Silicon's electron affinity is 1.39 eV. The measured electron affinity of cesium is 0.47 eV.